Calculated properties

compound  symmetry  case  method  calculated minimum vertical band gap [eV]  measured
wurtzite beryllium oxide  -  under biaxial strain of -1.5% in the (0001) plane  HSE06@PBE  9.756  unstrained BeO (P63mc): band gap 10.59 eV (ground-state structure, not zinc-blende; at Γ)
Ge₂SbBiSe₅  -  free-standing 2D crystal  RPBE  0.819  -
3C-silicon carbide  -  pressure: 2 GPa  HSE06@PBE  5.783  SiC (3C, F-43m) at ambient pressure: smallest direct gap 6.0 eV (298 K)
GeBi₂SeTe₃  -  free-standing 2D crystal  PBE0@PBE  1.378  -
CaGaSiH  P3m1  -  hybrid DFT (HSE06)  1.814  -
rocksalt calcium sulfide  -  pressure: 3 GPa  GW (G0W0 from PBE)  4.831  CaS (Fm-3m) at ambient pressure: smallest direct gap 5.34 eV
monoclinic Zn₂SnGeN₄  Pc, monoclinic  -  HSE03  1.681  -
CuAu-ordered Ga₂PAs  -  -  GW (G0W0 from PBE)  1.875  GaP0.5As0.5 (alloy, F-43m): smallest direct gap 2.04 eV (polycrystal, 1e+17 carriers per cm³, 300 K, electroreflectance)
Rb2SiF6  Fm-3m  -  DFT-PBEsol  7.247  -
calcite-type scandium borate  R-3c, rhombohedral  -  DFT-PBE  4.181  -
rhombohedral CsBiSe₂  R-3m, rhombohedral  -  DFT (r2SCAN)  1.722  -
Mg3Zn5S8  Pm  -  DFT-PBE  2.533  -